| compound | space group | case | theory | remark | result | lab value |
|---|---|---|---|---|---|---|
| Ni(111) on top of hexagonal CdSe(101̄0) | - | - | r²SCAN+rVV10 | this method failed a lab check: work of separation | work of separation 1.47 J/m² | - |
| ordered YPt₂In₀.₅Al₀.₅ | P3̄m1 | - | r2SCAN meta-GGA | - | colour CIELAB (L*) 76; colour CIELAB (a*) 3; colour CIELAB (b*) 7; colour CIELAB (C*) 7 | - |
| Sr₆RhIr | Amm2 | 193Ir Mössbauer effect | r²SCAN+rVV10 | - | isomer shift against Ir metal (Ir) 2.16 mm/s | - |
| Ag₂CuTeSe₄ | I4̄ | - | r²SCAN+rVV10 | - | states at the Fermi level 0.55 per eV per atom | - |
| Cr₂AlC | R3̄m | - | r2SCAN meta-GGA | - | magnetic moment 0.00 μB/atom | - |
| Pd₂NiIn | Fm3̄m | double counting: fixed, kelvin: 600 | PBEsol+DMFT at 600 K with a fixed double counting | - | magnetic ions' share of the states at the poorer edge of the gap by DMFT, taken as 0 if there is no gap or a wide band sets it 0.00 % | - |
| RbRhTe₂ | R3̄m | - | r²SCAN+rVV10 | - | density 6.34 g/cm³; energy above competing phases 18 meV/atom; cohesive energy 3.61 eV/atom | - |
| weberite-type La₃TaO₇ | - | - | r2SCAN meta-GGA | - | electron effective mass 1.90 m_e | - |
| gamma-Ni₃₁Si₁₂ | - | - | r2SCAN meta-GGA | has imaginary modes; without LO-TO splitting | highest zone-center phonon 422 cm-1 | - |
| Ni₂PdSe₆ | C2/m | - | r²SCAN+rVV10 | - | elastic constant (C44) 31.8 GPa; elastic constant (C55) 27.8 GPa; elastic constant (C66) 40.0 GPa; elastic constant (C15) 12.5 GPa; elastic constant (C25) 15.9 GPa; elastic constant (C35) 35.2 GPa | - |
| ZrPt₆Zn | P4/mmm | - | r2SCAN meta-GGA | - | plasma frequency 4.38 eV; rms Fermi velocity 4.11 ×10⁵ m/s; resistivity times mean free path 11.7 ×10⁻¹⁶ Ω m²; lowest plasma frequency 4.01 eV; highest plasma frequency 4.55 eV; resistivity times mean free path along best axis 11.1 ×10⁻¹⁶ Ω m² | - |
| Ba3Sn2N2 | P21/m | - | r2SCAN meta-GGA | - | volume 29.2 Å³/atom | - |
| a-Sb₅₀Te₅₀ (at.%) | - | - | r²SCAN+rVV10 | a learned potential made the glass | density 5.91 g/cm³ | - |
| LaNi₂Ga₂ | I4/mmm | - | MACE-MPA-0 (machine-learned potential) | - | lowest optical phonon at the zone centre (negative if imaginary) 53.08 cm⁻¹ | - |
| Cs₂La₂PaSe₆ | C2/m | at 300 K | r²SCAN+rVV10 | - | frequency below which heat is carried in 100 nm grains (50%) 41 cm-1; frequency below which heat is carried in 100 nm grains (90%) 117 cm-1 | - |
| Sc₄BiSbN | Cmcm | - | r2SCAN meta-GGA | - | volume 20.6 Å³/atom | - |
| Ba2RuIrGa6 | Fm-3m | - | PBEsol+DMFT | - | largest lasting moment of a d shell in the paramagnet 0.058 μB; largest instantaneous moment of a d shell 1.428 μB | - |
| La₃ReO₆Cl₃ | P6₃/m | - | r2SCAN meta-GGA | - | field gradient Vzz (Cl) -3.40 ×10²¹ V/m²; field gradient's asymmetry (Cl) 0.47; quadrupole coupling size (Cl) 6.71 MHz; highest NQR line (Cl) 3.48 MHz | - |
| Bi5In2O12 | C2/m | - | r²SCAN+rVV10 | - | formation energy -1.34 eV/atom | - |
| a-B₀.₉P₀.₁O₁.₆ in contact with Si | - | - | r²SCAN with hybrid band edges | a learned potential made the glass; this method failed its lab check | electron barrier 4.052 eV; hole barrier 5.343 eV | - |
| orthorhombic PbCl₂ | - | at 2 GPa | HSE06 hybrid DFT | - | computed band gap 4.82 eV | PbCl2 (orthorhombic, Pnma) at ambient pressure: band gap 4.88 eV (298 K) |
| RbTl₂MnI₆ | P1 | - | r²SCAN+U+rVV10 | - | states at the Fermi level 0.17 per eV per atom | - |
| MgSc4Al5 | P4/mmm | (110) surface, 6.7 Å film | HSE12s | - | work function 3.98 eV | - |
| o-HfO₂ | Pca2₁ | Hf-site La complexed with Hf-site Y | HSE06 hybrid DFT | the host may rearrange around La_Hf–Y_Hf(+1) | transition level above valence band (+1/0) 0.56 eV; transition level below conduction band (+1/0) 5.53 eV | - |
| alpha-Si₃N₄ | - | - | r2SCAN meta-GGA | - | volume 10.4 Å³/atom | volume 10.49 Å³/atom (diffraction) |
| Sr₃La₂Sb₄ | P4₁2₁2 | - | HSE06 hybrid DFT | - | computed band gap 0.88 eV | - |
| Mn₂FeCo₄Ni₅ | Pmm2 | - | MEAM (force field) | - | bulk modulus 188 GPa | - |
| AuRhSnSe₃ | Cmcm | - | r2SCAN meta-GGA | metallic, and in good metals electrons carry most of the heat | bulk over shear modulus 3.65; longitudinal sound speed 3.54 km/s; transverse sound speed 1.59 km/s; mean sound speed 1.79 km/s; Debye temperature 187 K; minimum lattice thermal conductivity 0.46 W/(m K) | - |
| K3LaIrO6 | R-3c | - | r2SCAN meta-GGA | - | formation energy -1.86 eV/atom | - |
| Ni₃Pd₂Se₈ | C2/m | - | r2SCAN meta-GGA | - | interband ε2 (3 eV) 10; interband ε2 (5 eV) 3.7 | - |
| Co₂IrAl₄ | R3̄m | - | r2SCAN meta-GGA | - | field gradient Vzz (Co) 0.62 ×10²¹ V/m²; quadrupole coupling size (Co) 6.27 MHz; highest NQR line (Co) 1.31 MHz | - |
| SrMn₄O₈ | R3̄m | - | r²SCAN+U | - | magnetic moment 0.32 μB/atom | - |